Simulation summary

1. Mg1 S5 Sr2 Zr1 [Cmc21]: DFT (r2SCAN) (remark: without LO-TO splitting) ω_max(Γ) 431 cm⁻¹
2. Mo2 Ni1 Ru1 [P4/mmm]: MACE-MPA-0 (machine-learned potential) (remark: without LO-TO splitting) ω_max(Γ) 185 cm⁻¹
3. α-Sr2VO4, +2% biaxial strain in the (001) plane: DFT-PBEsol (remark: without LO-TO splitting) ω_max(Γ) 542 cm⁻¹; vs experiment: unstrained Sr2VO4 (I4/mmm): highest zone-centre phonon = 605 cm⁻¹ (polycrystal, 280 K, Lorentz fit to infrared reflectivity)
4. Au1 Cl1 O2 Sr2 [R-3m]: MACE-MPA-0 (machine-learned potential) (remark: without LO-TO splitting) ω_max(Γ) 471 cm⁻¹
5. Hg3 S2 Te2 Zn1 [Pmm2], +1.2% biaxial strain in the (001) plane: Stillinger-Weber (force field) (remark: without LO-TO splitting) ω_max(Γ) 403 cm⁻¹
6. Au1 La1 O1 S1 [Cmme]: SevenNet-0 (machine-learned potential) (remark: without LO-TO splitting) ω_max(Γ) 440 cm⁻¹
7. Rh1 Sm1 Sn1 [P-62m]: DFT (r2SCAN) (remark: without LO-TO splitting) ω_max(Γ) 182 cm⁻¹
8. normal spinel magnesium aluminate, -1.6% biaxial strain in the (111) plane: DFT (r2SCAN) (remark: without LO-TO splitting) ω_max(Γ) 797 cm⁻¹; vs experiment: unstrained MgAl2O4 (cubic spinel, Fd-3m): highest zone-centre phonon = 768 cm⁻¹ (single crystal, confocal Raman)
9. Ba3 Hf2 Mn1 O9 [P-3m1]: r²SCAN+U (remark: without LO-TO splitting) ω_max(Γ) 790 cm⁻¹
10. Ba1 F6 Sn2 [C2/c]: DFT (r2SCAN) (remark: has imaginary modes; without LO-TO splitting) ω_max(Γ) 468 cm⁻¹
11. Al1 In1 Sb2 [P-4m2]: r²SCAN+rVV10 (remark: without LO-TO splitting) ω_max(Γ) 315 cm⁻¹
12. Hf2 N1 Zn1 [R-3m], +2.4% biaxial strain in the (0001) plane, other dimensions held: hybrid DFT (HSE06) (remark: without LO-TO splitting) ω_max(Γ) 506 cm⁻¹